In the gas phase, rhenium has a first ionisation energy of 7.83 eV as a free atom.

Osmium has a first ionisation energy of 8.44 eV.